DFT results

We ran DD-RSH-CAM on the Va_Te defect in Mg2TeSe (space group Cm) (crystallographic site 2a located at 0.67, 0, 0.53) (remark: further charges may be stable) and found that its transition level above valence band (+2/0) is 2.12 eV, its transition level below conduction band (+2/0) is 1.63 eV, its transition level above valence band (0/-1) is 3.38 eV and its transition level below conduction band (0/-1) is 0.37 eV.

When CuPtCl6 (space group C2/m) is calculated with r2SCAN+rVV10 shifted to the HSE06 gap, the computed onset above band gap is 0.05 eV, the onset of direct absorption at 10 per μm is 2.29 eV, the direct absorption at 589 nm is 0.25 per μm and the efficiency of an ideal solar cell 0.5 μm thick by direct absorption is 18.7 %.

We ran isotropic Eliashberg theory in r2SCAN on Sr2Pt2Ag (space group Immm) and found that its superconducting temperature by isotropic Eliashberg theory in r2SCAN is 0.0 K.

We ran DFT (r2SCAN) on AuPd2Ca3 (space group Cmmm) and found that its shear modulus is 26.9 GPa, its Young's modulus is 70.2 GPa, its Poisson ratio is 0.30, its density is 6.60 g/cm³, its hydrostatic bulk modulus is 59.5 GPa and its universal anisotropy index is 0.01.

When ThSiO4 (space group I41/amd) is calculated with DFT (r2SCAN), the computed least direct gap with spin-orbit coupling is 5.66 eV.

When L12 Cu3Pd (at 3 GPa) is calculated with DFT (PBEsol), the lowest optical phonon at the zone centre (negative if imaginary) is 158.9 cm⁻¹.

When Li5NI2 (space group Immm) is calculated with DFT (PBEsol), the computed band gap is 2.4 eV.

When GaTaO4 (space group C2/m) (at 600 K) is calculated with DFT (r2SCAN), the lattice thermal conductivity within one 100 nm grain (a) is 2.4 W/(m K), the lattice thermal conductivity within one 100 nm grain (b) is 4.3 W/(m K) and the lattice thermal conductivity within one 100 nm grain (c) is 2.6 W/(m K).

When the H_i defect in ZnTe (zinc telluride) is calculated with r2SCAN+rVV10 with HSE06 band edges, the transition level above valence band (+1/-1) is 1.01 eV and the transition level below conduction band (+1/-1) is 1.30 eV.

When ScCu3O6 (space group Cmmm) is calculated with DFT (r2SCAN), the net magnetic moment is 0.0 μB per atom.

We ran PET-OMat-S (machine-learned potential) on Hf2ZnN (space group P63/mmc) (at 6 GPa) and found that its lowest optical phonon at the zone centre (negative if imaginary) is 42.32 cm⁻¹.

We ran DFT (r2SCAN) on Cu4In3AlSe8 (space group P1) and found that its mean electron effective mass is 0.07 electron masses.

When ZnPtNiLa (space group R3m) is calculated with DFT (r2SCAN), the quadrupole coupling size (Ni) is 13.7 MHz, the highest NQR line (Ni) is 6.87 MHz, the field gradient Vzz (Zn) is 8.62 ×10²¹ V/m², the field gradient's asymmetry (Zn) is 0.00, the quadrupole coupling size (Zn) is 25.4 MHz and the highest NQR line (Zn) is 7.63 MHz.

We ran DFT (r2SCAN) on NbVIr2Ge2 (space group Pm) and found that its elastic constant (C11) is 319 GPa, its elastic constant (C12) is 127 GPa, its elastic constant (C13) is 165 GPa, its elastic constant (C22) is 321 GPa, its elastic constant (C23) is 164 GPa and its elastic constant (C33) is 282 GPa.

We ran DFT (r2SCAN) on PdIrB (space group P21/m) and found that its nearest neighbours (Pd–B) is 2.12 Å and its nearest neighbours (Ir–B) is 2.13 Å.

When BiAgSBr2 (space group Cmcm) is calculated with r2SCAN+rVV10 shifted to the HSE06 gap, the refractive index at 589 nm (along a) is 3.13, the refractive index at 589 nm (along b) is 2.96 and the refractive index at 589 nm (along c) is 3.10.

We ran DFT (r2SCAN) on Lu2C3N6 (space group R32) (biaxially strained by +2.25% in the (10-10) plane, cell otherwise fixed) and found that its lowest optical phonon at the zone centre (negative if imaginary) is 93.22 cm⁻¹, its mean electronic relative permittivity is 3.607 and its long-wavelength refractive index (mean over directions) is 1.899.

When p-type transport in Cd2Hg2MgSe5 (space group I-4m2) is calculated with HSE06 + SOC, the Seebeck coefficient at 600 K (doping 1e+18 per cm³) is 605 μV/K, the Seebeck coefficient at 600 K (doping 1e+19 per cm³) is 408 μV/K, the Seebeck coefficient at 600 K (doping 1e+20 per cm³) is 223 μV/K and the Seebeck coefficient at 600 K (doping 1e+21 per cm³) is 74 μV/K.

We ran PET-MAD-S 1.6 (machine-learned potential) on In2Au (space group I4/mcm) and found that its volume is 22 Å³ per atom. Experimentally, In2Au (Fm-3m) has a volume of 22.91 Å³/atom (diffraction).

When Sc2Pt2Sn (space group P4/mbm) is calculated with DFT (r2SCAN), the absorption of a small sphere in water (400 to 700 nm) is 16 μm²/μm³ and the absorption of a small sphere in water (700 to 1350 nm) is 3.9 μm²/μm³.

When Ta2NaKO6 (space group Amm2) ((100)-plane biaxial strain: -1.5%) is calculated with DFT (r2SCAN), the computed band gap is 2.7 eV.

When RaMn(SO4)2 (space group C2/m) is calculated with r2SCAN+U, the field gradient Vzz (S) is -0.66 ×10²¹ V/m², the field gradient's asymmetry (S) is 0.14, the quadrupole coupling size (S) is 1.10 MHz and the highest NQR line (S) is 0.553 MHz.

We ran DFT (r2SCAN) on IrMgCa (space group Pnma) and found that its resistivity times mean free path along worst axis is 24.1 ×10⁻¹⁶ Ω m².

We ran DFT (r2SCAN) on Sn12SrBa3 (space group Pmm2) and found that its states at Fermi level with spin-orbit coupling is 0.38 per eV per atom.